AgHSe (Aem2) by rVV10 => average volume per atom 21 Å3/atom
trigonal Ga2Ag7 (P-31m) by r2SCAN meta-GGA => average volume per atom 17 Å3/atom
tetragonal InLiGeS4 (I-4) by PET-OMAD-S+D3(BJ) (machine-learned potential) => average volume per atom 22 Å3/atom
triclinic K2FeCr2O8·2H2O (P-1) by r2SCAN+U => average volume per atom 12 Å3/atom
Pa2CoC2 (I4/mmm) by r2SCAN meta-GGA => average volume per atom 15 Å3/atom
rhombohedral Bi2GeTe4 (R3m) by r2SCAN+D4 => average volume per atom 33 Å3/atom [lab value: Bi2GeTe4 (R-3m): volume 29.61 Å³/atom (diffraction)]
cubic InLi4F7 (F-43m) by r2SCAN meta-GGA => average volume per atom 13 Å3/atom
tetragonal Y5PTe4 (I4/mmm) by r2SCAN+rVV10 => average volume per atom 28 Å3/atom
orthorhombic Fe11O16 (C2221) by r2SCAN+U => average volume per atom 11 Å3/atom
Sn5PbSi4Ge2 (P1) by HSE06 hybrid DFT => average volume per atom 28 Å3/atom
rhombohedral Zn2CdBe2S5 (R3m), +3% (11-20) biaxial strain by DFT (PBEsol) => average volume per atom 19 Å3/atom
triclinic PuCs2Br4F2 (P-1) by r2SCAN+U => average volume per atom 34 Å3/atom
orthorhombic Zn4HgS3Se2 (Imm2), -1.2% (100) biaxial strain by PET-OMat-S (machine-learned potential) => average volume per atom 22 Å3/atom
hexagonal magnesium monosulfide (P63/m) by r2SCAN+rVV10 => average volume per atom 27 Å3/atom [lab value: MgS (Fm-3m): volume 17.61 Å³/atom (diffraction)]
monoclinic NbCoTe2 (P21/c) by r2SCAN+rVV10 => average volume per atom 23 Å3/atom [lab value: volume 22.37 Å³/atom (298 K, diffraction)]
monoclinic Hf2N2O (C2/m), -1% (001) biaxial strain by r2SCAN meta-GGA => average volume per atom 12 Å3/atom